Calculations on hcp ruthenium with DFT-PBEsol yield an elastic tensor component C13 of 194.8 GPa, an elastic tensor component C33 of 704.6 GPa, an elastic tensor component C44 of 206.0 GPa, a VRH Poisson's ratio of 0.246, a longitudinal wave velocity of the polycrystalline aggregate of 7.109 km/s and an aggregate shear-wave velocity V_S of 4.126 km/s. Measurements on it find a C13 of 168 GPa, a C33 of 624.2 GPa (hcp, single crystal, 298 K), a C44 of 181 GPa (hcp, 300 K), a Poisson's ratio of 0.245 (single crystal, Hill average of measured single-crystal constants), a longitudinal speed of sound of 6530 m/s, or 6.53 km/s and a transverse speed of sound of 3740 m/s (hcp).
With hybrid DFT (HSE06), we obtain for CaIn2S4 (calcium indium sulfide) (Imma, orthorhombic) a calculated E_g^dir of 1.38 eV. In experiments on CaIn2S4 (Fd-3m), the band gap is 1.98 eV.
Calculations on B2 WMo with DFT (LDA) yield a bulk elastic modulus of 315 GPa.
Calculations on Pb2MgBr2F4 (P4mm, tetragonal) with hybrid DFT (HSE06) yield a calculated E_g^dir of 4.51 eV.
Calculations on a two-dimensional crystal of InGaSTe (180°-twisted bilayer with S in the hollow position) with PET-OMat-S+D3(BJ) (machine-learned potential) yield an interlayer binding energy E_b of the two sheets of 0.303 J/m².
With DFT (r2SCAN), we obtain for epsilon-titanium hydride a lowest ω_opt(Γ) (< 0 if imaginary) of 1086 cm⁻¹, a basal-plane ρ_e-ph at 300 K of 21.99 μΩ·cm, a phonon-induced electrical resistivity in the c direction at 300 K of 20.43 μΩ·cm, an electron-phonon mass enhancement parameter λ of 0.233 and a conduction-electron mean free path at 300 K of 8.228 nm. Experiment gives TiH2 (Fm-3m) a resistivity of 71 μΩ cm (polycrystal, 298 K, AC impedance at 10 Hz).
Calculations on CaGeS2 (P21/m, monoclinic) with an optimally tuned hybrid (PBE-based, with a spin-orbit correction) yield a calculated smallest vertical gap minus fundamental gap at the optimally tuned hybrid level of 0.00 eV.
Calculations on Sr2PtH4 (I4/mmm, tetragonal) with DFT (r2SCAN) yield a density ρ of 6.07 g/cm3 and an energy relative to competing phases of 3 meV per atom.
With a learned potential, quasi-harmonic to first order, on a structure that the potential relaxed and DFT didn't, we obtain for Ti2WGe2 (P4/mbm, tetragonal) a direction-averaged linear CTE at 300 K (MLIP) of 8.7 10⁻⁶/K, a mean linear thermal expansion coefficient from 300 to 1000 K predicted by a machine-learning potential of 9.3 10⁻⁶/K, an average Grüneisen parameter at 300 K from a machine-learning potential of 1.75, an α_V K_T (300 K, ML potential) of 4.29 MPa/K, a lattice thermal expansion coefficient (1/a)(da/dT) at 300 K with an ML potential of 6.5 10⁻⁶/K and a coefficient of thermal expansion in the b direction at 300 K calculated with a machine learning interatomic potential of 6.5 10⁻⁶/K.
With DFT-PBEsol, we obtain for MgZnO2 (P-6m2) (-3% biaxial strain in the (0001) plane) a volume per atom of 10.8 Å³/atom.
Calculations on HgAu2O4 (I41/a, tetragonal) with r2SCAN+D4 yield a magnetization M of 0.00 Bohr magnetons per atom.
With DFT-PBEsol, we obtain for SrAl4 (Fmmm, orthorhombic) (remark: doubtful: the k-mesh, or the interpolation on it, may be too coarse) a unit cell dimension a of 6.233 Å and a b lattice parameter of 6.245 Å.
With r2SCANh, we obtain for Ca6GaN5 (P63/mcm, hexagonal) a calculated band gap E_g of 1.62 eV.
With hybrid DFT (HSE06), we obtain for LaLuO2F2 (C2/c, monoclinic) a magnetization M of 0.00 Bohr magnetons per atom.
Calculations on CaOs2B2 (Fddd) with DFT (r2SCAN) yield a density ρ of 9.99 g/cm3, an energy relative to competing phases of 50 meV per atom, an atomisation energy per atom of 6.44 eV/atom and a total DOS at the Fermi energy of 0.53 per eV per atom.
Calculations on Al2TeS4 (I4/m, tetragonal) with r2SCAN, of the electrons alone, at long wavelengths yield a linear birefringence of 0.551 and a refractive index of 2.550.
With SevenNet-l3i5 (machine-learned potential), we obtain for W2IrCu (Pmm2, orthorhombic) a bulk elastic modulus of 284 GPa.
Calculations on MnFeIr4 (P4/mmm) with r2SCAN, from the Fermi surface yield a directionally averaged Drude plasma energy of 4.67 eV.
With DFT (r2SCAN), we obtain for KCuMnS2 (Cccm, orthorhombic) a magnetization M of 0.00 Bohr magnetons per atom.
With B3LYP, we obtain for LaScO3 (lanthanum scandate) (P-6m2, hexagonal) a calculated lowest direct band-gap energy E_dir of 3.768 eV. Experimentally, LaScO3 (Pnma) has a band gap of 6.0 eV (onset of optical conductivity).
Calculations on CsAgZrTe3 (Cmcm, orthorhombic) with DFT-PBE yield a density ρ of 5.70 g/cm3, an energy relative to competing phases of 41 meV per atom, an atomisation energy per atom of 3.57 eV/atom and a total DOS at the Fermi energy of 0.09 per eV per atom.
With PBEsol, we obtain for Si: the Si(001) surface with 1 Br, 1 P and 1 Si added, structure 528bdc a total energy change from the initial state of -0.44 eV.
Calculations on InAl2P2As (P3m1) with DFT-PBEsol yield a bulk elastic modulus of 75 GPa.
With DFT-PBE, we obtain for antifluorite Na2S (Fm-3m) a bulk elastic modulus of 28 GPa. When Na2S (Fm-3m) is measured, the bulk modulus is 49.4 GPa (antifluorite, isothermal, literature value used as model input).
With DFT (r2SCAN), we obtain for La3SnC (Pm-3m) a volume per atom of 28.5 Å³/atom.
With DFT-PBEsol, we obtain for cubic cesium silver bismuth bromide (at 6 GPa) a volume per atom of 30.2 Å³/atom.
With DFT (LDA), we obtain for BaGe (barium monogermanide) (Cmcm, orthorhombic) a density of states within about 0.2 eV of the Fermi energy of 0.327 states/eV per atom and a Fermi velocity averaged over the Fermi surface of 3.836 10⁵ m/s.
Calculations on CsAgTiSe3 (Cmcm, orthorhombic) with r2SCAN+rVV10 (remark: the magnetic order is undecided) yield a magnetization M of 0.01 Bohr magnetons per atom.
With SevenNet-l3i5 (machine-learned potential), we obtain for D022 NbAl3 (I4/mmm) a volume per atom of 16.0 Å³/atom.
With DFT-PBEsol, we obtain for AuY (Pm-3m) (on the lattice of MgY) a density of states within about 0.2 eV of the Fermi energy of 0.633 states/eV per atom, a Fermi velocity averaged over the Fermi surface of 5.798 10⁵ m/s, a polarization-averaged intraband plasma energy of 4.850 eV and a directionally averaged resistivity–mean free path product of 13.61 10⁻¹⁶ Ω m².
Calculations on RbCr3O8 (P-3, trigonal) with r2SCAN+U fit to orders yield a Weiss constant from a fit to ordered spin states of 28 K.
With hybrid DFT (HSE06), we obtain for Li3P7 (P63) a calculated E_g^dir of 3.23 eV.